Crystal; Space group; System; Method; Remark; Result; measured
triclinic Tb6OsI10; P-1; -; r2SCAN+rVV10; -; "one-dimensional rms displacement of Tb atoms at 0 K 0.037 Å; one-dimensional rms displacement of Os atoms at 0 K 0.030 Å; one-dimensional rms displacement of I atoms at 0 K 0.046 Å"; -
Sc2TaBC; C2; -; MS-B86bl; doubtful: it includes the strain energy of another functional's geometry; formation enthalpy -0.41 eV/atom; -
hexagonal ScPtZn4; P6/mmm; -; r2SCAN; -; "G 51.5 GPa; Young modulus 135 GPa; ν 0.31; mass density 9.14 g cm⁻³; B 118 GPa; universal elastic anisotropy (AU) 0.14"; -
rhombohedral Li2CaMgBr6; R3; fixed Li2CaMgCl6 cell; SevenNet-l3i5 (machine-learned potential); -; "stiffness matrix element C44 19.67 GPa; Poisson's ratio (Hill) 0.361; speed of sound (longitudinal, polycrystalline) 4.319 km/s; isotropic aggregate VS 2.015 km/s; Debye temperature from elastic constants 240.6 K"; -
MgSe; Pm-3n; -; r2SCAN+rVV10; -; bulk modulus B 40 GPa; MgSe (Fm-3m): bulk modulus = 62.8 GPa (powder, energy-dispersive X-ray diffraction under pressure)
Na3Sr2TcO6; C2/m; -; r2SCAN shifted to the HSE06 gap; -; "calculated absorption onset relative to the band gap 0.03 eV; direct optical absorption onset E_onset at 10 μm⁻¹ 1.93 eV; maximum theoretical PV efficiency for a 0.5-micrometer-thick absorber (direct absorption only) 8.0 %"; -
orthorhombic Ti4ZnN2; Cmcm; -; r2SCAN; metallic, and in good metals electrons carry most of the heat; "Wiedemann–Franz estimate of κe at room temperature 25 W/(m·K); bulk-to-shear modulus ratio 1.56; longitudinal sound velocity vL 8.06 km/s; transverse elastic wave velocity vt 4.74 km/s; average sound speed v_avg 5.25 km/s; Debye temperature TD 678 K; κ_min 1.8 W/(m·K)"; -
monoclinic TbErCl6; C2; -; r2SCAN+rVV10; -; average electron effective mass 1.30 mₑ; -
cubic CsLa3F10; Fm-3m; -; HSE06; -; calculated band gap 8.89 eV; -
rhombohedral Sr2Re6S11; R-3c; absolute temperature 600 K; r2SCAN; -; "ω at 50% κph accumulation 32 cm^-1; ω at 90% κph accumulation 84 cm^-1"; -
tetragonal NdFe2Ge2; I4/mmm; -; r2SCAN; -; "G 54.7 GPa; Young modulus 140 GPa; ν 0.28; mass density 7.59 g cm⁻³; B 107 GPa; universal elastic anisotropy (AU) 0.24"; -
tetragonal Au2NbAl; P4/mmm; -; r2SCAN; -; "G 55.0 GPa; Young modulus 149 GPa; ν 0.35; mass density 12.8 g cm⁻³; B 170 GPa; universal elastic anisotropy (AU) 1.2"; -
(010)-oriented orthorhombic MnFe5Al6 surface; Cmmm; d_slab = 6.1 Å; PBEsol; -; "near-Fermi-level density of states (DOS, window half-width ≈ 0.2 eV) 1.115 states/eV per atom; spin polarization near the Fermi level -60.06 %; largest single-site spin moment (m_max) 2.506 μB"; -
orthorhombic TlMoO2(PO4); Fddd; (111) face, O-terminated, with O and TlO beneath; r2SCAN; -; outward displacement of the outermost O atoms relative to the slab centre 0.06 Å; -
rhombohedral Cd2Hg2ZnSe5; R3m; -; HISS; -; calculated band gap 0.93 eV; -
rhombohedral La8IrPt3Te4; R-3m; -; r2SCAN+rVV10; -; "spectral reflectance R(λ) at 450 nm 37 %; spectral reflectance R(λ) at 550 nm 28 %; spectral reflectance R(λ) at 633 nm 21 %; spectral reflectance R(λ) at 650 nm 21 %"; -